Computed values

formula	symmetry	experimental value	method	remark	result
Fe2 Nd1 O5 Ra1	P4/mmm, No. 123	-	DFT-r2SCAN	4f moments left out	largest atomic moment 3.59 μB; magnetisation 0.00 T; lead of parallel spins over the best other order -163 meV per magnetic atom
Cr2 F5	C2/c, No. 15	ordered moment = 3.59 μB (for Cr, the larger of two sites', assigned to Cr²⁺, at 2 K, by neutron diffraction, on a powder)	r2SCAN+U+rVV10	-	largest atomic moment 3.06 μB; magnetisation 0.00 T; lead of parallel spins over the best other order -8 meV per magnetic atom
Fe3 Mn1	P4/mmm, No. 123	-	DFT-r2SCAN	-	largest atomic moment 3.18 μB; magnetisation 0.00 T; size of the spin polarisation at Fermi level 0.00 %; lead of parallel spins over the best other order -42 meV per magnetic atom
SmBiV2W2O12	P21	-	r2SCAN+U	4f moments left out	largest atomic moment 1.47 μB; magnetisation 0.21 T; lead of parallel spins over the best other order 2 meV per magnetic atom
SrNiIn2O5	C2/m	-	r2SCAN+U	-	largest atomic moment 1.66 μB; magnetisation 0.00 T; lead of parallel spins over the best other order -31.5 meV per magnetic atom
Cr2 O5 Zn1	Cmcm, No. 63	-	DFT-HSE06	-	largest atomic moment 1.59 μB; magnetisation 0.00 T; lead of parallel spins over the best other order -26 meV per magnetic atom
Co8 Ti1	I4/mmm, No. 139	-	DFT-r2SCAN	-	largest atomic moment 1.80 μB; magnetisation 1.43 T; size of the spin polarisation at Fermi level 69 %
Cs2 Cu3 F12 Ti1	R-3m, No. 166	-	r2SCAN+U	-	largest atomic moment 0.80 μB; magnetisation 0.00 T; lead of parallel spins over the best other order -20 meV per magnetic atom